Nb₂TiHf₃N₆ (space group P3̄m1) by r2SCAN -> computed energy band gap 0.0 eV
UHg₃O₆ (space group R3̄) by HSE06 -> computed energy band gap 2.9 eV
cesium tetrabromopalladate (space group C2/m) by r2SCAN -> computed energy band gap 1.7 eV
HgZnTe2 (space group R3m) by r2SCAN+rVV10 -> computed energy band gap 0.4 eV
delafossite AgInO2 (space group R-3m) by vdW-DF-cx -> computed energy band gap 0.2 eV [observed: band gap = 1.9 eV (α, delafossite)]
ordered NbSe₁.₂₅S₀.₇₅, ultrathin sheet by rSCAN -> computed energy band gap 0.0 eV
NiTiSi₂ (space group P4/mmm), (110) in-plane biaxial strain of +0.75% by PBE -> computed energy band gap 0.0 eV
lithium iodide (space group P6₃mc), +3% shear, axes [112̄0] and [0001] by BLYP -> computed energy band gap 4.3 eV [observed: LiI (P63mc): optical gap = 6.12 eV (film, exciton spectrum)]
Ti₂NdKO₆ (space group P4/mmm) by r2SCAN (remark: 4f levels left out) -> computed energy band gap 2.8 eV
theta-aluminum(III) oxide by HSEsol -> computed energy band gap 6.4 eV [observed: band gap = 7.4 eV (θ)]
InBaRbI₄ (space group I2₁2₁2₁) by G0W0 with spin-orbit coupling -> computed energy band gap 4.5 eV
alpha-magnesium dihydride, +6.75% shear, axes [001] and [100] by GW (G0W0 from LDA) -> computed energy band gap 5.3 eV